| crystal | symmetry | system | theory | remark | result | experiment |
|---|---|---|---|---|---|---|
| ScB9N | R-3m, rhombohedral | single gold impurity atom | DFT-r2SCAN | it replaces Sc | heat of solution at saturation 1.56 eV; change of volume 2.9 Å³ per solute atom | - |
| Hf2Ni2AlSb | I-42d | - | r2SCAN+SOC | The undoped crystal's own electrons and holes change the coefficient by 10 μV/K or more up to 10¹⁹ per cm³ at 600 K and up to 10²⁰ at 900 K, and the second set's often at heavier doping and lower temperature too. Those values, of which some even have their sign reversed, hang on the gap, and on giving electrons and holes the same relaxation time. HSE06 gives these bands a gap of 0.59 eV | undoped conductivity over relaxation time (a, 300 K) 4.2e-05 ×10¹⁸ per Ω m s; undoped conductivity over relaxation time (a, 600 K) 0.047 ×10¹⁸ per Ω m s; undoped conductivity over relaxation time (a, 900 K) 0.62 ×10¹⁸ per Ω m s; undoped conductivity over relaxation time (c, 300 K) 2.8e-05 ×10¹⁸ per Ω m s; undoped conductivity over relaxation time (c, 600 K) 0.038 ×10¹⁸ per Ω m s; undoped conductivity over relaxation time (c, 900 K) 0.52 ×10¹⁸ per Ω m s | - |
| Ta2Ti2CN3 | Pm, monoclinic | - | DFT-HSE06 | - | net moment 0.31 μB/atom | - |
| Ge7Si9 | P1 | (10-4) surface, ending in Ge3Si5 over Ge4Si4, from the bulk band edges | DFT-r2SCAN | - | surface ionization energy 4.90 eV | - |
| alpha-As2Te3 | - | - | r2SCAN0, Reuss's bound, as under hydrostatic pressure | - | bulk modulus 12 GPa | bulk modulus = 24 GPa (powder, high-pressure X-ray diffraction) |
| 49Na2O–1La2O3–50B2O3 glass (mol%) | - | - | r2SCAN+rVV10 | a learned potential made the glass | harmonic heat capacity (500 K) 1.17 J/(g K); harmonic heat capacity (600 K) 1.24 J/(g K) | - |
| Y3Mg3Pt2Ga | P-62m, hexagonal | - | DFT-r2SCAN | - | electrons per atom (filled shells, Y 4d) 2.2; band centre from the Fermi level (filled shells, Y 4d) -2.21 eV; electrons per atom (filled shells, Pt 5d) 9.1; band centre from the Fermi level (filled shells, Pt 5d) -3.40 eV; electrons per atom (filled shells, Ga 4s) 1.5; band centre from the Fermi level (filled shells, Ga 4s) -6.60 eV | - |
| Ca2RhGe2 | C2/m, monoclinic | - | DFT-r2SCAN | - | mean Bader charge (Ca) 1.36 e; mean Bader charge (Rh) -0.96 e; mean Bader charge (Ge) -0.88 e | - |
| P63mc AlN (10-10) with a Pbcn V2C (010) overlayer | - | - | r2SCAN+rVV10 | this method failed a lab check: work of separation | work of separation 3.52 J/m² | - |
| Cs2MgFe(CN)6 | Fm-3m, cubic | - | DFT-r2SCAN | - | rms displacement along one axis at 298 K (Cs) 0.200 Å; rms displacement along one axis at 298 K (Mg) 0.097 Å; rms displacement along one axis at 298 K (Fe) 0.090 Å; rms displacement along one axis at 298 K (C) 0.116 Å; rms displacement along one axis at 298 K (N) 0.156 Å | - |
| Ga7Al2 | P-31m, trigonal | - | DFT-r2SCAN | - | states at the Fermi level per eV per atom of its element (Ga 4s) 0.12; states at the Fermi level per eV per atom of its element (Ga 4p) 0.23; states at the Fermi level per eV per atom of its element (Al 3p) 0.22 | - |
| Sc5SiTe5 | C2/m, monoclinic | - | r2SCAN+rVV10 | - | nearest neighbours (Sc–Si) 2.69 Å; nearest neighbours (Sc–Te) 2.86 Å | - |